Laboratory data

| formula | volume of the unit cell, lab-measured |
|---|---|
| ThC (NaCl type, Fm-3m, 8 atoms per cell) | 153.1 Å³, or 19.14 Å³ per atom |
| HoPdAl (P-62m, 9 atoms per cell, 295 K, XRD) | 175.8 Å³, or 19.54 Å³ per atom |
| SrCuF4 (I4/mcm, 24 atoms per cell, diffraction) | 339.8 Å³, or 14.16 Å³ per atom |
| ScVO4 (I41/amd, 24 atoms per cell, powder) | 282 Å³, or 11.75 Å³ per atom |
| BaMoO4 (tetragonal, I41/a, Z = 4, solid-state reaction at 900 C for 15 h, powder XRD) | 399.5 Å³, or 16.65 Å³ per atom |
| MnI2 (CdI2 type (C6), P-3m1, Z = 1) | 102.9 Å³, or 34.28 Å³ per atom |
| TiCl3 (P63/mcm, 8 atoms per cell, diffraction) | 198.1 Å³, or 24.77 Å³ per atom |
| Rh2Y (C15 Cu2Mg type, Fd-3m, Z = 8) | 419.9 Å³, or 17.49 Å³ per atom |
| BaPt4Ge12 (skutterudite, Im-3, Z = 2) | 656.9 Å³, or 19.32 Å³ per atom |
| Li2AlGe (cubic, F-43m, Z = 4, X-ray diffraction) | 233.7 Å³, or 14.61 Å³ per atom |
| Ag3SeNO3 (R3c, hexagonal axes, Z = 6, crystal structure determination) | 705.2 Å³, or 14.69 Å³ per atom |
| ZnH2SO5 (C2/c, Z = 4, diffraction) | 353.7 Å³, or 9.83 Å³ per atom |
| RbCeS2 (R-3m, hexagonal axes, 12 atoms per cell, powder diffraction) | 357.2 Å³, or 29.76 Å³ per atom |
| MnS (α, NaCl type, Fm-3m, Z = 4) | 142.2 Å³, or 17.77 Å³ per atom |
| B5Pb2IO9 (Pnn2, Z = 4, 293 K, diffraction) | 882.5 Å³, or 12.98 Å³ per atom |
| Cu6Hg3As4S12 (R3, hexagonal axes, Z = 3, diffraction) | 1523 Å³, or 20.31 Å³ per atom |
| CsPH2O2 (Pnma, Z = 4, 298 K, diffraction) | 439.5 Å³, or 18.31 Å³ per atom |
| CeTmS3 (Pnma, Z = 12, 193 K, diffraction) | 1378 Å³, or 22.97 Å³ per atom |
| Ag (Fm-3m, 4 atoms per cell, X-ray diffraction) | 68.38 Å³, or 17.10 Å³ per atom |
| DyInAg2 (Fm-3m, 16 atoms per cell, diffraction) | 324.2 Å³, or 20.27 Å³ per atom |
| HoP5O14 (Pnma, 80 atoms per cell, diffraction) | 989.3 Å³, or 12.37 Å³ per atom |
| K3Al2As3 (P21/m, 16 atoms per cell, 293 K, diffraction) | 443.7 Å³, or 27.73 Å³ per atom |
| K3PuP2S8 (P21/c, Z = 4, diffraction) | 1473 Å³, or 26.30 Å³ per atom |
| NpSb (Fm-3m, Z = 4, 300 K) | 244.6 Å³, or 30.58 Å³ per atom |
| PrOs2 (Fd-3m, 24 atoms per cell, diffraction) | 450 Å³, or 18.75 Å³ per atom |
| BaGeF6 (R-3m, hexagonal axes, 24 atoms per cell, diffraction) | 327.1 Å³, or 13.63 Å³ per atom |
| CaAsH5O6 (Cc, Z = 4, diffraction) | 525.5 Å³, or 10.11 Å³ per atom |
| LuCrO4 (I41/amd, 24 atoms per cell, X-ray diffraction) | 304.9 Å³, or 12.71 Å³ per atom |
| CaCO3 (aragonite, Pnma, Z = 4, single crystal, 300 K, Pmcn setting, single-crystal XRD) | 226.8 Å³, or 11.34 Å³ per atom |
| Mg23Al30 (ε, R-3, hexagonal axes, Z = 3) | 3101 Å³, or 19.50 Å³ per atom |
| Na4CuMo3O12 (P-1, Z = 4, diffraction) | 1143 Å³, or 14.29 Å³ per atom |
| K2MnTe2 (Ibam, 20 atoms per cell, diffraction) | 724.9 Å³, or 36.25 Å³ per atom |